Simulation summary

| formula | space group | system | functional | remark | result | expt. |
|---|---|---|---|---|---|---|
| WS2 | P63/mmc | two-dimensional crystal, thickness of 2 layers | rev-vdW-DF2 | - | energy of cleavage 0.40 J/m2 | - |
| NbRuCo2 | P4/mmm | - | DFT-PBE | - | ΔEf -0.16 eV atom⁻¹ | - |
| WMoTe4 | Pm | two-dimensional crystal, thickness of 2 layers | LDA (VWN) | doubtful: it includes the strain energy of another functional's geometry | energy of cleavage 0.21 J/m2 | - |
| PdAu3 | I4/mmm | - | DFT (r2SCAN) | - | D_calc 17.21 g/cc; formation energy with respect to competing phases -2 meV atom⁻¹; cohesive energy (E_coh) 3.68 eV atom⁻¹; N(EF) 0.30 per eV per atom | - |
| Ca2AcSbO6 | Pc | - | DFT (r2SCAN) | - | elastic shear modulus 63.8 GPa; tensile modulus 165 GPa | - |
| Ca2FeO3 | P-3m1 | - | r2SCAN+U | the magnetic order is undecided | largest site-resolved magnetic moment 3.55 μB; saturation magnetization 0.63 T; lowest energy among non-FM spin configurations, referenced to FM 0.0 meV per magnetic atom | - |
| TiB2O5 | C2 | - | r2SCAN+rVV10 | - | V/N 9.9 A^3/atom | - |
| LiMg2Ga | Fm-3m | - | DFT (r2SCAN) | - | solar absorptance αs (flat surface) 35 %; −ε1/ε2 at 250 nm 3.03; power reflection coefficient at 250 nm 81 %; light transmittance τv of a layer of thickness 10 nm under daylight illumination 5 % | - |
| Y4CoC2O | P63/mmc | no spin | DFT (r2SCAN) | - | ΔEf -0.91 eV atom⁻¹ | - |
| LiTl3F4 | Cmm2 | - | r2SCAN+rVV10 | - | net magnetization 0.00 μB per atom | - |
| Mn2FeO4 | I41/amd | - | DFT (r2SCAN) | - | ΔEf -1.94 eV atom⁻¹ | - |
| Ir4NiCu3 | P2 | - | DFT-PBE | - | V/N 13.3 A^3/atom | - |
| VNbCN | Pmm2 | - | DFT-PBE | - | density of electronic states g(E) within roughly 0.2 eV on either side of the Fermi level 0.730 states/eV per atom; mean magnitude of the group velocity on the Fermi surface 2.599 10⁵ m/s | - |
| PaBO4 | I41/amd | - | PBEsol, at 300 K with vibrations | - | vibrationally corrected PBEsol equilibrium volume at 300 K 10.92 A^3/atom | - |
| Ba2MgMoN4 | P21 | - | hybrid DFT (HSE06) | - | calculated VBM–CBM gap 3.63 eV | - |
| tetragonal CsPb2Cl5 | I4/mcm | - | r2SCAN, of the electrons alone, at long wavelengths | - | linear birefringence 0.235; refractive index n 1.946 | - |
| BaSiH6 | C2/c | - | DFT-PBE | - | net magnetization 0.00 μB per atom | - |
| B3AsSe3S3 | Pa-3 | - | DFT (r2SCAN) | - | ΔEf -0.35 eV atom⁻¹ | - |
| Sr7W4O19 | C2/m | spin-paired calculation | DFT (r2SCAN) | - | D_calc 6.91 g/cc; cohesive energy (E_coh) 6.23 eV atom⁻¹ | - |
| NaBa2IO6 | Fm-3m | - | r2SCAN+rVV10 | - | net magnetization 0.00 μB per atom | - |
| Rb2LiGdBr6 | Fm-3m | - | DFT-PBE | - | largest site-resolved magnetic moment 6.89 μB; saturation magnetization 0.24 T; lowest energy among non-FM spin configurations, referenced to FM 0.0 meV per magnetic atom | - |
| CrSb2 | Pnnm | - | r2SCAN+rVV10 | - | V/N 23.1 A^3/atom | volume = 22.59 Å³/atom (diffraction) |
| hcp Zn | P63/mmc | +2.4% biaxial strain parallel to (0001), zero out-of-plane strain | DFT (r2SCAN) | doubtful: the average over energy may be far from the value at the Fermi level itself, and can even change the other way | density of electronic states g(E) within roughly 0.2 eV on either side of the Fermi level 0.213 states/eV per atom | - |
| TmBS3 | P63/m | - | hybrid DFT (HSE06) | - | V/N 22.1 A^3/atom | - |
| Ba2Si2TeO8 | P4bm | - | DFT (r2SCAN) | - | V/N 16.2 A^3/atom | - |
| TmB2C2 | P4/mbm | - | DFT-PBE | 4f moments left out | net magnetization 0.00 μB per atom | - |
| BaSrCr2O4 | P4/mmm | - | DFT (r2SCAN) | - | D_calc 5.64 g/cc; cohesive energy (E_coh) 5.24 eV atom⁻¹ | - |
| InAl2N3 | P3m1 | keeping the GaAl2N3 lattice | PBE0 | - | calculated lowest direct band-gap energy E_dir 3.481 eV | - |
| Ca2ZnH6 | Fm-3m | gap: own, wavelength: 589, thickness: 500 | r2SCAN with independent particles and LDA's gap, where absorption reaches 1 per μm | - | E(α = 1 μm⁻¹) 1.17 eV | - |
| NaMnAs | P4/nmm | - | DFT (r2SCAN) | - | D_calc 4.13 g/cc; formation energy with respect to competing phases -173 meV atom⁻¹; cohesive energy (E_coh) 3.07 eV atom⁻¹ | density = 4.09 g/cm³ (Cu2Sb type, measured density) |
| SbPO4 | P21/m | - | DFT (r2SCAN) | - | maximum phonon frequency ω_max at the Gamma point (no NAC) 1105 cm^-1; Raman shift of the strongest line from 700 to 1400 cm⁻¹ 1055 cm^-1; Raman scattering efficiency of the strongest peak in the 700–1400 cm⁻¹ range 108.4 10⁻⁹ per cm and steradian; combined scattering efficiency of all Raman peaks from 700 to 1400 cm⁻¹ (longitudinal optical phonons omitted) 125.3 10⁻⁹ per cm and steradian; area of the most intense Raman band in the 700–1400 cm⁻¹ range as a percentage of the full-spectrum area 13 % | highest zone-centre phonon = 1053 cm⁻¹ (monoclinic layered, powder, 300 K, Raman scattering) |
| K2MgPuO6 | Fm-3m | - | DFT (r2SCAN) | - | D_calc 5.42 g/cc; cohesive energy (E_coh) 4.61 eV atom⁻¹; N(EF) 0.652 per eV per atom | - |